DFT results

We ran r2SCAN+rVV10 on CoRhTe4 (P2/m) and found that its G is 23.0 GPa, its elastic modulus is 60.6 GPa, its Poisson's coefficient ν is 0.32, its density is 7.98 g cm⁻³, its bulk modulus (K) is 48.4 GPa and its universal anisotropic index is 1.7. When In7PAs6 (R3m) (under 2 GPa pressure) is calculated with GGA-PBEsol, the atomic volume is 26.9 Å^3/atom. We ran r2SCAN+rVV10 on Rb2SrMn4P4 (Amm2) and found that its atomic volume is 22.6 Å^3/atom. When Sr2Mn2O4Se (Pnma) is calculated with r2SCAN meta-GGA, the vibrational free energy at 50 K is 54 meV atom⁻¹, the vibrational free energy at 100 K is 52 meV atom⁻¹, the vibrational free energy at 200 K is 38 meV atom⁻¹, the vibrational free energy at 298 K is 17 meV atom⁻¹, the vibrational free energy at 600 K is -88 meV atom⁻¹ and the vibrational free energy at 1000 K is -284 meV atom⁻¹. We ran r2SCAN+rVV10 on I4/mmm ZrAl3(001) on Pm-3m BaSnO3(100) and found that its shortest nearest-neighbour distance across the interface is 1.92 Å and its interface dipole potential step ΔV is 1.28 eV. When D022 TaAl3 (+1% (001) biaxial strain) is calculated with HISS+SOC, the min. optical phonon freq. at Γ (imag. as negative) is 168.8 cm-1. When FeCr2Se4 (C2/m) is calculated with r2SCAN shifted to the HSE06 gap, the n∞ is 3.47, the ε∞ is 12.0, the real refractive index (589 nm) is 4.49, the long-wavelength birefringence is 0.203 and the photon energy at which the direct absorption coefficient reaches 1 μm⁻¹ is 1.53 eV. We ran HSE06+D3 on famatinite-type In3GaAs4 and found that its calculated energy band gap is 0.78 eV. When In0.75Ga0.25As (alloy, F-43m) is measured, the band gap is 0.57 eV (12 K, band-to-band photoluminescence peak). When BaSeO3 (P21/m) is calculated with r2SCAN shifted to the HSE06 gap, the n∞ is 1.82, the ε∞ is 3.31, the real refractive index (589 nm) is 1.85, the long-wavelength birefringence is 0.130, the optical birefringence at 589 nm is 0.139 and the Abbe number Vd is 41. We ran r2SCAN+rVV10 with HSE06 band edges on interstitial Zn in 2H-MoS2 (P63/mmc) (remark: further charges may be stable) and found that its 0–0 transition energy for hole capture starting from charge state 0 is 0.85 eV, its reorganisation energy λ for hole capture by a centre of charge 0 is 0.03 eV, its peak emission energy Eem for hole capture at charge 0 (if radiative) is 0.82 eV and its spectral width of the emission at T = 300 K (h⁺ capture, initial q = 0) is 0.09 eV. When HfZnAl (P63/mmc) is calculated with r2SCAN meta-GGA, the number of 5d electrons per hafnium atom in filled states is 3.4, the hafnium 5d band centre (filled states only, Fermi level at zero) is -2.25 eV, the number of 3d electrons per zinc atom in filled states is 9.9, the zinc 3d band centre (filled states only, Fermi level at zero) is -7.69 eV, the number of 3p electrons per aluminum atom in filled states is 2.8 and the aluminum 3p band centre (filled states only, Fermi level at zero) is -3.14 eV. We ran SevenNet-0 (machine-learned potential) on NaMoGa2F6 (Fm-3m) and found that its min. optical phonon freq. at Γ (imag. as negative) is -106.0 cm-1. When Ba5Ho8Mn4O21 (I4/m) is calculated with r2SCAN+U (remark: 4f levels left out; 4f moments left out), the band gap pressure coefficient is -29.5 meV/GPa, the calculated dE_g/d ln V is 3.77 eV, the calculated direct band gap deformation potential ∂Eg,dir/∂ln V is 3.79 eV, the volume scaling exponent of the magnetic moment is 0.05 and the bulk modulus (K) is 127 GPa. We ran r2SCAN+U on MnP4O12 (C2/c) and found that its zz component of the Mn electric-field-gradient tensor in its principal axis system is 2.67 ×10²¹ V/m², its Mn quadrupolar asymmetry parameter ηQ is 0.11, its magnitude of CQ(Mn) is 21.3 MHz and its highest Mn NQR frequency is 6.37 MHz. We ran r2SCAN meta-GGA on Sc2Rh2Ga3Al (Cm) and found that its perceptual lightness L* is 76, its a* value is 5, its CIELAB b* (+ yellow, − blue) is 3 and its CIELAB chroma C* is 6. We ran GGA-PBEsol on Ti2Zr2N3 (C2/m) (remark: without LO-TO splitting) and found that its highest-frequency Γ mode without LO–TO splitting is 583 cm-1. We ran r2SCAN meta-GGA on Ti6Co5Pt (Immm) and found that its DOS(EF) is 0.68 per eV per atom. When Ba3Sr3Sb4As2 (P-62m) is calculated with r2SCAN+rVV10, the G is 19.5 GPa, the elastic modulus is 49.5 GPa, the Poisson's coefficient ν is 0.27, the density is 4.85 g cm⁻³, the bulk modulus (K) is 35.9 GPa and the universal anisotropic index is 0.16. When Zr2Al4C5 (R-3m) is calculated with r2SCAN meta-GGA, the second-order elastic constant C11 is 388 GPa, the second-order elastic constant C12 is 124 GPa, the second-order elastic constant C13 is 80.6 GPa, the second-order elastic constant C33 is 395 GPa, the second-order elastic constant C44 is 132 GPa and the second-order elastic constant C14 is 7.1 GPa. When HfSc2PdCu2Zn3 (Amm2) (+0.75% biaxial strain in the (001) plane) is calculated with PET-OMat-S (machine-learned potential), the atomic volume is 16.7 Å^3/atom. We ran r2SCAN meta-GGA on LaGa3 (P63/mmc) and found that its Im ε_inter at ħω = 0.5 eV is 40, its Im ε_inter at ħω = 0.75 eV is 38, its Im ε_inter at ħω = 1 eV is 43, its Im ε_inter at ħω = 1.25 eV is 41, its Im ε_inter at ħω = 1.5 eV is 48 and its Im ε_inter at ħω = 2 eV is 27. We ran GGA-PBEsol on HgPbSn2Te4 (P2/m) (remark: without LO-TO splitting) and found that its highest-frequency Γ mode without LO–TO splitting is 118 cm-1. We ran r2SCAN+SOC on mobile electrons in TlSe-type TlInTe2 (remark: The undoped crystal's own electrons and holes change the coefficient by 10 μV/K or more up to 10¹⁹ per cm³ at 900 K, and the second set's often at heavier doping and lower temperature too. Those values hang on the gap, and on giving electrons and holes the same relaxation time. r2SCAN usually makes a gap too narrow. HSE06 gives these bands a gap of 0.84 eV) and found that its (S²σ/τ)_max at T = 300 K is 11 ×10¹⁰ W/(m K² s), its (S²σ/τ)_max at T = 600 K is 36 ×10¹⁰ W/(m K² s) and its (S²σ/τ)_max at T = 900 K is 60 ×10¹⁰ W/(m K² s). We ran r2SCAN meta-GGA on SrAl2O4 (P6122) and found that its G is 46.0 GPa, its elastic modulus is 119 GPa, its Poisson's coefficient ν is 0.29, its density is 3.56 g cm⁻³, its bulk modulus (K) is 95.2 GPa and its universal anisotropic index is 0.08. We ran r2SCAN+U+rVV10 on BiTiSiO5 (P212121) and found that its ΔHf is -2.58 eV atom⁻¹. When a vacancy–vacancy defect pair (V_{As}–V_{B}) in cubic BAs is calculated with HSE06 hybrid DFT (remark: v_As–v_B can rearrange into a lower defect), the net spin moment at charge +1 is 3 Bohr magnetons, the net spin moment at charge 0 is 2 Bohr magnetons and the net spin moment at charge -3 is 1 Bohr magnetons. We ran r2SCAN+rVV10 on Rb2SnBi (Pbcm) and found that its DOS(EF) is 0.20 per eV per atom. When a Ti–vacancy defect pair (Ti_{Hf}–V_{Hf}) in monoclinic HfO2 (P21/c) is calculated with r2SCAN meta-GGA (remark: the host may rearrange around Ti_Hf–v_Hf(0); the host may rearrange around Ti_Hf–v_Hf(-1); Ti_Hf–v_Hf can rearrange into a lower defect), the (0/-) CTL above the VBM is 1.13 eV. When BaZn3(BO3)2F2 (P-3) is calculated with r2SCAN meta-GGA, the zz component of the F electric-field-gradient tensor in its principal axis system is 5.10 ×10²¹ V/m² and the F quadrupolar asymmetry parameter ηQ is 0.00. When Hf2ZrPd4P4 (Pm) is calculated with HSE06 hybrid DFT, the calculated Eg (with SOC) is 0.00 eV. We ran r2SCAN+U on 6H-perovskite Ba3NiRu2O9 and found that its Δa/a (%) per 1% ΔV/V is 0.34 and its Δc/c (%) per 1% ΔV/V is 0.32. When a (110)-oriented VMoRu surface (P4/nmm) (thickness t = 8.5 Å) is calculated with r2SCAN meta-GGA, the WF is 4.64 eV.